Calculated properties

Task: estimate the HSE06+D3 result for B2Cl3I3 [P-6] (at 1 GPa).
Answer: frequency of the lowest Γ-point optical mode (negative values denote imaginary frequencies) 33.20 cm-1

Q: What does r²SCAN give for MoP [Pnma]?
A: The Drude plasma frequency in the a direction is 4.0 eV, the ħω_p,b is 3.6 eV and the Drude plasma energy ħω_p in the c direction is 2.6 eV.

Task: estimate the PBEsol result for the (111) surface of Fe2Rh6B [Fm-3m] (17.9 Å film).
Answer: magnetic moment 0.90 μB/atom

Task: estimate the r²SCAN result for CaZnIn5 [P4/mmm].
Answer: average Bader volume of Ca 14.5 Å³, average Bader volume of Zn 18.1 Å³ and average Bader volume of In 28.4 Å³

Task: estimate the r²SCAN+rVV10 result for Cu6Br5Cl [P3m1].
Answer: in-plane (ab) electron effective mass 0.34 m_e and electron effective mass along [001] 0.25 m_e

Experimentally, Mg4Nb2O9 (P-3c1) has a volume of 10.79 Å³/atom (diffraction).
Task: estimate the BLYP result for corundum-type Mg4Nb2O9.
Answer: average volume per atom 11.3 Å³ per atom

Task: estimate the r²SCAN result for ordered Ni3Ga0.75Al0.25 [P4/mmm].
Answer: E_f -0.32 eV/atom

Task: estimate the r²SCAN result for NiAl2 [I4/mcm].
Answer: shortest Ni–Ni bond length 2.42 angstrom and NN Ni–Al separation 2.47 angstrom

Q: What does PBEsol give for Zn substituting for Zr in AlB2-type ZrB2 [P6/mmm] (1 in 8)?
A: The substitution energy E_sub is 5.00 eV.

Task: estimate the r²SCAN + SOC result for Tl2In2SnCl6 [C2/m].
Answer: hole-band spin splitting 0.00 meV, α (VB spin splitting) 0.00 eV Å, spin-splitting energy ΔE (CB) 0.00 meV and conduction-band spin-splitting constant α 0.00 eV Å

Task: estimate the r²SCAN result for ZrNbW14 [Cmmm].
Answer: electronic density of states N(E_F) with SO coupling 0.35 per eV per atom and cohesive energy with SOC 7.38 eV/atom

Q: What does r²SCAN+rVV10 give for Ga2Se3 [C2/m]?
A: The hole effective mass along the b axis is 0.23 m_e and the hole mass 2° off the c-axis is 7.7 m_e.

Q: What does r²SCAN+rVV10 give for the Cu15Si4(110) [I-43d]/Li3Sb(110) [Fm-3m] interface?
A: The minimum interfacial distance is 2.51 angstrom and the interface dipole potential is 0.56 eV.

Q: What does r²SCAN give for CaRh2GaSn [P4/nmm]?
A: The ε″ (interband, 0.5 eV) is 75, the ε″ (interband, 0.75 eV) is 51, the ε″ (interband, 1 eV) is 33, the ε″ (interband, 1.25 eV) is 27, the ε″ (interband, 1.5 eV) is 23 and the ε″ (interband, 2 eV) is 17.

Task: estimate the rVV10 result for skippenite (Bi2Se2Te) (+3.6% shear strain between [1-100] and [11-20]).
Answer: elastic strain energy 3.362 meV per atom and shear stress 0.937 GPa

Experimentally, CuF2 (monoclinic distorted rutile, P21/c) has an ordered moment of 0.75 μB (for Cu, neutron powder diffraction).
Q: What does HSE06 give for CuF2 [C2/m]?
A: The maximum magnitude of the atomic-sphere moment μ(Cu) is 0.83 μ_B.